| Crystal | Symmetry | System | Functional | Remark | Result | lab value |
|---|---|---|---|---|---|---|
| IrFeSrO6 | P312 | - | r²SCAN+U and PBEsol+U | - | largest thickness-shear coupling k² 1.9 %; largest effective transverse piezoelectric coefficient of a clamped film 0.60 C m⁻²; maximum energy harvesting figure of merit 1.3 GPa | - |
| tetradymite-type Sb2SeTe2 | R-3m | at a pressure of 3 GPa | r²SCAN+D3(BJ) | without LO-TO splitting | highest-frequency Γ mode without LO–TO splitting 191 cm⁻¹ | Sb2SeTe2 (rhombohedral tetradymite-type, R-3m) at ambient pressure: highest zone-centre phonon 168 cm⁻¹ (300 K, polarised micro-Raman) |
| NbGaSr2O6 | I4/m | Sr-site La, at the defect's most favorable μ limit | r²SCAN with HSE06 band edges | further charges may be stable | formation energy at the VBM for charge state +1 -3.43 eV; formation energy at the VBM for charge state 0 0.79 eV | - |
| RbPaF6 | Cmme | - | r²SCAN+rVV10 shifted to the HSE06 gap | - | direct absorption onset at α = 1 μm⁻¹ 6.77 eV; calculated E_onset − E_g 0.39 eV; direct absorption onset at α = 10 μm⁻¹ 7.04 eV; α_dir(589 nm) 0.00 per μm; photovoltaic efficiency limit of a 0.5 μm film from direct optical transitions 0.0 % | - |
| SnCu4Ca2As3 | P-4m2 | - | r²SCAN | - | dip position in the reflection spectrum 560 nm; reflectance at the dip 36 % | - |
| film of SrTiO3(100) on TiO2(112) (I41/amd) | - | - | r²SCAN+rVV10 | - | W_sep 0.934 J m-2; shortest film–substrate distance 2.12 Å; interface dipole 0.446 eV | - |
| ordered Sr0.5Ca0.5PbO3 | Pmc21 | - | HISS | - | calculated electronic band gap 1.93 eV | - |
| lanthanum aluminum germanide (LaAlGe) | P-6m2 | - | r²SCAN | - | small-sphere absorption in water over the 400–700 nm range 17 μm²/μm³; small-sphere absorption in water over the 700–1350 nm range 4.7 μm²/μm³ | - |
| InNiFe2N | P4/mmm | - | r²SCAN | - | E_form -0.07 eV/atom | - |
| ordered GeTe0.8Se0.2 | C2/m | electrons as charge carriers | r²SCAN + spin-orbit coupling | The undoped crystal's own electrons and holes change the coefficient by 10 μV/K or more up to 10¹⁸ per cm³ at 300 K, up to 10¹⁹ at 600 K and up to 10²⁰ at 900 K, and the second set's often at heavier doping and lower temperature too. Those values, of which some even have their sign reversed, hang on the gap, and on giving electrons and holes the same relaxation time. r2SCAN usually makes a gap too narrow. HSE06 gives these bands a gap of 0.28 eV | largest ratio of power factor to scattering time at 300 K 39 ×10¹⁰ W/(m K² s); largest ratio of power factor to scattering time at 600 K 130 ×10¹⁰ W/(m K² s); largest ratio of power factor to scattering time at 900 K 220 ×10¹⁰ W/(m K² s) | - |
| amorphous Al73Hf20Y7 oxide | - | - | r²SCAN+rVV10 | a learned potential made the glass | site-averaged Al Born charge 2.82 e; site-averaged Hf Born charge 4.62 e; site-averaged O Born charge -2.03 e; site-averaged Y Born charge 3.70 e | - |
| Cr2SnTeO8 | Cmmm | (112) surface, ending in 4 O over Cr2SnTe, from the bulk band edges | HSE06 | - | VBM depth below vacuum 7.74 eV | - |